Computed values

When reedmergnerite (NaSi3BO8) is calculated with r²SCAN, the shear modulus is 51 GPa and the Young's modulus is 124 GPa.
We ran r²SCAN shifted to the HSE06 gap on tetragonal RuPtO4 (I4_1md) and found that its calculated onset above band gap is 0.47 eV, its onset of direct absorption at 10 per μm is 2.08 eV, its direct absorption at 589 nm is 11 per μm and its efficiency of an ideal solar cell 0.5 μm thick by direct absorption is 17.1 %.
When the neutral platinum vacancy (V_Pt) in rhombohedral AuPtRh2Mg4 (R-3m) (32 atoms/cell) is calculated with vdW-DF-cx, the density of states within about 0.4 eV of the Fermi level is 0.291 states/eV per atom.
When tetragonal AgCoHf4 (P4/mmm) is calculated with r²SCAN+rVV10, the net magnetic moment is 0.17 μB per atom.
When the 99Ru Mössbauer spectrum of NbRuTe2 (P21/c) is calculated with r²SCAN+rVV10, the isomer shift against Ru metal (Ru) is -0.31 mm/s, the quadrupole coupling (Ru) is 0.58 mm/s, the field gradient Vzz (Ru) is 7.48 ×10²¹ V/m² and the field gradient's asymmetry (Ru) is 0.77.
When CoNi3 (alloy, Fm-3m) is measured, the saturation moment per atom is 0.9625 μB (magnetic induction). We ran r²SCAN on CoNi3 (P63/mmc) and found that its magnetisation is 1.15 T and its spin polarisation at Fermi level is -78 %.
We ran r²SCAN+rVV10 on PtTe2Se2 (C2/m) and found that its unscreened plasma energy of free electrons is 2.17 eV, its least unscreened plasma energy over polarisations is 1.53 eV, its lowest plasmon is 18.00 eV, its sunlight absorbed by an opaque piece is 56 %, its daylight through a 10 nm film is 29 % and its width of hyperbolic range is 0.00 eV.
We ran r²SCAN on rhombohedral Fe8WHf3 (R3m) and found that its net spin moment (with spin-orbit coupling) is 16.28 μB per formula unit.
We ran r²SCAN+U on trigonal CrMnLaO6 (P-31c) and found that its shear modulus is 54.2 GPa, its Young's modulus is 146 GPa, its Poisson ratio is 0.34, its density is 5.17 g/cm³, its hydrostatic bulk modulus is 150 GPa and its universal anisotropy index is 1.8.
Experimentally, CdSe (F-43m) has a band gap of 1.7 eV (sphalerite, 300 K, direct) and a density of 5.655 g/cm³ (zincblende, 300 K). We ran HSE06+D3 on zinc-blende cadmium(II) selenide and found that its calculated least direct gap is 1.58 eV, its calculated band gap with spin-orbit coupling is 1.45 eV, its density is 5.73 g/cm³ and its energy above competing phases is -348 meV/atom.
We ran r²SCAN on FeRh4AgGa2 (P4/mmm) and found that its volume is 14.0 Å³ per atom.
We ran GGA-PBEsol on RbIO3 (R3m) and found that its lowest optical phonon at the zone centre (negative if imaginary) is 81.15 cm⁻¹.
When holes in zircon-type ScVO4 (I41/amd) is calculated with r²SCAN + spin-orbit coupling, the Seebeck coefficient at 600 K (doping 1e+18 per cm³) is 771 μV/K, the Seebeck coefficient at 600 K (doping 1e+19 per cm³) is 573 μV/K, the Seebeck coefficient at 600 K (doping 1e+20 per cm³) is 376 μV/K and the Seebeck coefficient at 600 K (doping 1e+21 per cm³) is 191 μV/K.
We ran r²SCAN+rVV10 with HSE06 band edges on a substitutional carbon impurity at the oxygen site (C_O) in beta-vanadia (2e Wyckoff site, (x, y, z) = (0.68, 0.25, 0.0)) and found that its zero phonon line (electron capture at charge +4) is 2.03 eV and its classical barrier to nonradiative capture (electron capture at charge +4) is 0.14 eV.
When the complex formed by a substitutional fluorine impurity at the oxygen site and a substitutional fluorine impurity at the oxygen site (F_O–F_O) in wurtzite zinc monoxide is calculated with HSE, the binding energy (positive if they attract) (F_O(+1) + F_O(+1) → F_O–F_O(+2)) is -0.49 eV.
When a substitutional phosphorus impurity at the silicon site (P_Si) in tetragonal Mg3CaSiN4 (I4_1/a) is calculated with HSE, the transition level above valence band (+1/0) is 3.50 eV, the transition level below conduction band (+1/0) is 0.20 eV, the transition level above valence band (0/-1) is 3.67 eV and the transition level below conduction band (0/-1) is 0.04 eV.